First-principles data

Task: estimate the OFR2 result for V4Mn3Os (space group Pmmm).
Answer: net magnetic moment μ 0.00 Bohr magnetons per atom

Task: estimate the HSE06 result for C4H8N3O3P (space group P2_1).
Answer: calculated direct gap E_g^dir 3.49 eV and calculated E_g^SOC 3.49 eV

Q: What does r2SCAN give for Sc3AsSe2 (space group Immm)?
A: The r.m.s. amplitude of vibration of selenium parallel to the a axis at 298 K is 0.080 Å, the root mean square displacement (RMSD) of Se along the crystallographic b axis at 298 K is 0.077 Å and the 298 K rms displacement ⟨u_c²⟩^(1/2) of selenium atoms is 0.079 Å.

In experiments on unstrained Sr2CuF6 (Cmce), the volume is 14.88 Å³/atom (diffraction).
Task: estimate the r2SCAN result for Sr2CuF6 (space group Cmce) (+0.5% uniaxial strain along [100]).
Answer: V/N 15.0 A^3/atom

Task: estimate the LDA result for FeCoPt (space group P63/mmc) (at 6 GPa).
Answer: calculated VBM–CBM gap 0.00 eV

Task: estimate the r2SCAN result for SrCaSi (space group P-62m).
Answer: absorption cross section per unit volume of a small sphere in water from 400 to 700 nm 17 μm²/μm³ and absorption cross section per unit volume of a small sphere in water from 700 to 1350 nm 1.9 μm²/μm³

Q: What does r2SCAN give for Na4Ga3Ge3O12(BH4) sodalite?
A: The largest phonon frequency in the Brillouin zone is 2392 cm^-1, the highest long-wavelength LO phonon frequency ω_LO is 2392 cm^-1, the arithmetic mean of the phonon frequencies is 510 cm^-1, the Debye temperature from the mean phonon frequency is 978 K, the widest phononic band gap is 1044 cm^-1 and the zero-point energy is 94.8 meV/atom.

Task: estimate the revTPSS result for Ba3AlO (space group Pm-3m) (on the lattice of Ba3InO).
Answer: density of electronic states g(E) within roughly 0.2 eV on either side of the Fermi level 1.013 states/eV per atom